{"formula": "Mo3Al8", "sg": "C2/m", "case": "300 K", "xc": "r2SCAN", "50% thermal conductivity accumulation frequency [cm⁻¹]": 112, "90% thermal conductivity accumulation frequency [cm⁻¹]": 244}
{"formula": "CuZn2GaS4", "sg": "I-42m", "case": "electron self-trapping", "xc": "r2SCAN", "remark": "no self-trapped carrier was found", "trapping energy E_trap [eV]": 0.00}
{"formula": "Sb2Te2S", "sg": "R-3m", "case": "N on S's site, in the growth that favours it most", "xc": "r2SCAN+rVV10 with HSE06 band edges", "midgap formation energy [eV]": 2.56}
{"formula": "parakeldyshite (Na2ZrSi2O7)", "sg": "P-1", "xc": "r2SCAN", "electric field gradient (EFG) Vzz at zirconium nuclei [×10²¹ V/m²]": 4.10, "ηQ(Zr)": 0.98, "magnitude of the Zr quadrupole coupling constant [MHz]": 17.5, "highest Zr NQR frequency [MHz]": 4.63}
{"formula": "GdSeBr", "sg": "Pmmn", "xc": "HSE06", "calculated Eg (direct) [eV]": 3.27}
{"formula": "Ta2TiO6", "sg": "P42/mnm", "case": "(001) surface, 17.8 Å film", "xc": "r2SCAN+rVV10", "electronic density of states near the Fermi level (within about 0.2 eV) [states/eV per atom]": 0.243, "spin polarization P close to the Fermi level [%]": 76.08, "largest on-site spin moment [μB]": 0.796}
{"formula": "TaAlAg4", "sg": "F-43m", "xc": "PBEsol", "lowest optical phonon frequency at Γ (imaginary shown as negative) [cm⁻¹]": -71.02}
{"formula": "palladium(II,IV) fluoride (PdF3)", "sg": "R-3c", "xc": "r2SCAN", "volume scaling exponent of the magnetic moment": -0.02, "B [GPa]": 35.9}
{"formula": "NiPdS4", "sg": "C2/c", "case": "at 600 K", "xc": "r2SCAN+rVV10", "median group velocity of heat-carrying phonons along the direction of lowest thermal conductivity [km/s]": 1.5, "median τ of heat-carrying phonons along the direction of lowest κ [ps]": 13}
{"formula": "GdPSe2S2", "sg": "P-1", "xc": "r2SCAN+rVV10", "energy above hull (E_hull) [meV atom⁻¹]": 9, "cohesive energy [eV per atom]": 4.33, "density ρ [g/cc]": 4.54}
{"formula": "NiCoCrO4", "sg": "P4_1", "xc": "r2SCAN+U", "μ0M [T]": 0.17}
{"formula": "yttrium(III) chloride (YCl3)", "sg": "C2/m", "xc": "r2SCAN+rVV10 shifted to the HSE06 gap", "direct optical absorption onset E_onset at 1 μm⁻¹ [eV]": 6.24, "calculated optical absorption onset relative to Eg [eV]": 0.32, "direct optical absorption onset E_onset at 10 μm⁻¹ [eV]": 6.45, "optical absorption coefficient for vertical transitions at a wavelength of 589 nm [per μm]": 0.00, "ideal solar cell efficiency for a 0.5 μm thick absorber with direct absorption only [%]": 0.0}
{"formula": "cubic BaNbO3(100) on a cubic BaMoO3(100) substrate", "xc": "r2SCAN+rVV10", "work of separation (WoS) [J/m2]": 3.20, "shortest film–substrate distance [Å]": 2.07, "contact potential difference [eV]": -0.805}
{"formula": "tetragonal stannous oxide", "measured": "volume 17.46 Å³/atom (diffraction)", "xc": "MS2", "volume per atom [Å3/atom]": 17.8}
{"formula": "V2CrRh9", "sg": "P4/mmm", "xc": "r2SCAN", "electronic DOS at the Fermi energy [per eV per atom]": 0.80}
{"formula": "AgAsS2", "sg": "R-3", "xc": "r2SCAN with spin–orbit coupling", "undoped a-axis Seebeck coefficient at 900 K [uV/K]": 291, "Seebeck coefficient along c at zero doping and T = 900 K [uV/K]": -531}